Simulation summary

PNO2F6 (Cmmm), at 2 GPa / SevenNet-0+D3(BJ) (machine-learned potential) / lowest optical-branch frequency at the BZ center (negative for an imaginary mode) 17.96 cm⁻¹
In2ZnSnN4 (Pm) / r²SCAN / lowest optical-branch frequency at the BZ center (negative for an imaginary mode) 83.37 cm⁻¹
alpha-Al$_{4}$SiC$_{4}$, uniaxially strained by +2% along [1$\bar{1}$00] / PET-OMat-S+D3(BJ) (machine-learned potential) / lowest optical-branch frequency at the BZ center (negative for an imaginary mode) 80.45 cm⁻¹
CaPbTe$_{2}$ (P4/mmm) / GGA-PBEsol / lowest optical-branch frequency at the BZ center (negative for an imaginary mode) 33.16 cm⁻¹
CdHgSeTe (Pm) / MACE-MPA-0 (machine-learned potential) / lowest optical-branch frequency at the BZ center (negative for an imaginary mode) 22.21 cm⁻¹
Hg3ZnS3Te (Pm), on the lattice of Cd3ZnS3Te / SevenNet-0 (machine-learned potential) / lowest optical-branch frequency at the BZ center (negative for an imaginary mode) 23.66 cm⁻¹
In$_{2}$SnSTe$_{2}$ (P3m1), constrained to the In$_{2}$GeSTe$_{2}$ lattice / DFT-LDA / lowest optical-branch frequency at the BZ center (negative for an imaginary mode) 70.93 cm⁻¹
BaSe$_{3}$ (P$\bar{4}$2$_{1}$m) / GGA-PBEsol / lowest optical-branch frequency at the BZ center (negative for an imaginary mode) 59.25 cm⁻¹ / lattice thermal conductivity (κ$_{xx}$ + κ$_{yy}$ + κ$_{zz}$)/3 at 300 K 1.142 W/(m K) / κ$_{ph}$(300 K) perpendicular to the c axis 1.138 W/(m K) / lattice thermal conductivity parallel to c (300 K) 1.151 W/(m K) / isotropic average of the lattice thermal conductivity tensor at 300 K in the absence of isotopic disorder 1.150 W/(m K); vs observed: thermal conductivity = 1.07 W/(m K) (polycrystal, 295 K, total thermal conductivity of a semiconductor)
hexagonal La$_{2}$O$_{2}$S (P$\bar{3}$m1), under biaxial strain of +1.5% in the (0001) plane / GGA-PBEsol / lowest optical-branch frequency at the BZ center (negative for an imaginary mode) 104.3 cm⁻¹
SrCd$_{2}$O$_{3}$ (Immm) / r2SCAN+D4 / lowest optical-branch frequency at the BZ center (negative for an imaginary mode) -126.6 cm⁻¹
Zn2BiS (R-3m) / GGA-PBEsol / lowest optical-branch frequency at the BZ center (negative for an imaginary mode) 58.32 cm⁻¹
LaAl$_{2}$C$_{2}$ (P$\bar{3}$m1) / HSE / lowest optical-branch frequency at the BZ center (negative for an imaginary mode) 181.2 cm⁻¹
VRh3 (Pm-3m), +2.4% uniaxial strain along [001] / DFT-LDA / lowest optical-branch frequency at the BZ center (negative for an imaginary mode) 120.4 cm⁻¹
BaZrN2 (R-3m) / HSE / lowest optical-branch frequency at the BZ center (negative for an imaginary mode) -96.34 cm⁻¹
Ni4SiGe (Imma) / GGA-PBEsol / lowest optical-branch frequency at the BZ center (negative for an imaginary mode) 64.41 cm⁻¹
LiSnAs (R$\bar{3}$m), under biaxial strain of -1% in the (10$\bar{1}$0) plane / PET-OMAD-S (machine-learned potential) / lowest optical-branch frequency at the BZ center (negative for an imaginary mode) 64.86 cm⁻¹